| formula | symmetry | system | method | remark | result | measured |
|---|---|---|---|---|---|---|
| C3H4KN7O | #4 | hole transport | r2SCAN + spin-orbit coupling | The holes are so heavy that they may hop rather than move in bands, which the calculation assumes | maximum power factor divided by relaxation time at 300 K 7.0 ×10¹⁰ W/(m K² s); maximum power factor divided by relaxation time at 600 K 9.4 ×10¹⁰ W/(m K² s); maximum power factor divided by relaxation time at 900 K 9.8 ×10¹⁰ W/(m K² s) | - |
| EuSi6 | #63 | (110)-oriented surface, terminated by 2 Si over Eu | DFT-r2SCAN | - | work function 3.81 eV | - |
| GeSe | Pm | - | QSGW with the vertex | - | quasiparticle band gap from QSGW including vertex corrections 0.69 eV; minimum vertical gap E_g,dir at the vertex-corrected QSGW level 0.82 eV | GeSe (Pnma): smallest direct gap 1.15 eV (single crystal, room-temperature absorption); GeSe (orthorhombic): band gap 1.2 eV (approximate value) |
| BiGa2La8 | #12 | - | DFT-r2SCAN | - | V_zz at the Ga nucleus 2.19 ×10²¹ V/m²; asymmetry parameter of the electric field gradient at Ga 0.35; unsigned quadrupole coupling constant (QCC) of Ga 9.04 MHz; highest Ga NQR frequency 4.61 MHz; V_zz at the Bi nucleus -10.6 ×10²¹ V/m²; asymmetry parameter of the electric field gradient at Bi 0.85 | - |
| AgMgY | #189 | - | DFT-r2SCAN | - | Y 4d orbital occupancy per atom 2.3; DOS-weighted average of E − E_F over occupied Y 4d states -1.53 eV; Ag 4d orbital occupancy per atom 9.8; DOS-weighted average of E − E_F over occupied Ag 4d states -5.34 eV | - |
| Ta4Li2O11 | #167 | - | DFT-r2SCAN | - | average Bader volume of Li 4.0 Å³; average Bader volume of Ta 8.9 Å³; average Bader volume of O 14.4 Å³ | - |
| Ca4AsS2Cl | #139 | - | DSH | - | theoretical E_g 2.82 eV | - |
| Sc3Se3S | #8 | - | DFT-r2SCAN | - | G-modulus 44 GPa; Young's modulus of elasticity 107 GPa | - |
| C14H14Cl2Zr | C2/c | - | r2SCAN+rVV10 | - | V_zz at the Zr nucleus 1.31 ×10²¹ V/m²; asymmetry parameter of the electric field gradient at Zr 0.43; unsigned quadrupole coupling constant (QCC) of Zr 5.58 MHz; highest Zr NQR frequency 1.62 MHz; V_zz at the Cl nucleus 8.31 ×10²¹ V/m²; asymmetry parameter of the electric field gradient at Cl 0.84 | - |
| ZnAg2CaF8 | #2 | - | DFT-r2SCAN | - | K_0 62 GPa | - |
| cubic LaAlO3(110) grown on TlI(010) | - | - | r2SCAN+rVV10 | - | interface separation energy 0.554 J m-2; minimum interfacial distance 2.58 angstrom; dipole-induced potential shift at the interface 0.179 eV | - |
| Al4Fe5Si | #123 | - | optB86b-vdW | - | net spin moment 0.24 Bohr magnetons per atom | - |
| Hf2TiCrN4 | Pmm2 | -1.6% biaxial strain in the (100) plane | DFT (LDA) | - | net spin moment 0.22 Bohr magnetons per atom | - |
| K2RbIF8 | #119 | - | DFT-r2SCAN | - | theoretical E_g 4.58 eV | - |
| Fe2MnGe3 | #65 | - | DFT-r2SCAN | - | formation energy -0.04 eV per atom | - |
| Sr2CaLaIr | P4/mmm | - | DFT-r2SCAN | - | wavelength of the dip in reflectivity 520 nm; reflectivity at the dip 46 % | - |
| MgB2S4O16 | #15 | - | DFT-r2SCAN | - | V_zz at the Mg nucleus -0.80 ×10²¹ V/m²; asymmetry parameter of the electric field gradient at Mg 0.47; unsigned quadrupole coupling constant (QCC) of Mg 3.84 MHz; highest Mg NQR frequency 1.11 MHz; V_zz at the B nucleus 0.37 ×10²¹ V/m²; asymmetry parameter of the electric field gradient at B 0.45 | - |
| SnZn3K4F12 | #229 | - | DFT-HSE06 | - | theoretical band gap in the presence of spin-orbit coupling 4.51 eV | - |
| CaSrB2O5 | #61 | - | DFT-r2SCAN | - | energy above hull (E_hull) 0.0 meV atom⁻¹; atomization energy per atom 6.44 eV per atom; mass density 3.37 g/cc | - |
| NiTaGe | #62 | - | DFT-r2SCAN | - | absorption cross section per unit volume of a small sphere in water from 400 to 700 nm 12 μm²/μm³; absorption cross section per unit volume of a small sphere in water from 700 to 1350 nm 5.3 μm²/μm³ | - |
| CdMgTe2 | #122 | - | DFT-HSE06 | - | theoretical E_g 2.38 eV | - |
| LuKP2O7 | #14 | - | DFT-r2SCAN | - | average on-site IFC (K) 25 N/m; average on-site IFC (Lu) 272 N/m; average on-site IFC (P) 1037 N/m; average on-site IFC (O) 361 N/m | - |
| Rh4RuCr | #12 | - | DFT-r2SCAN | - | formation energy -0.05 eV per atom | - |
| PuYbGe2O7 | #5 | - | r2SCAN+U | - | site-resolved magnetic moment (Yb) -0.73 Bohr magnetons; site-resolved magnetic moment (Pu) 4.20 Bohr magnetons | - |